First-principles data

Formula  Space group  lab value  Theory  Mean atomic volume [Å³ per atom]
rock-salt CsCl  Fm-3m  volume = 43.24 Å³/atom (diffraction)  r2SCAN  42.9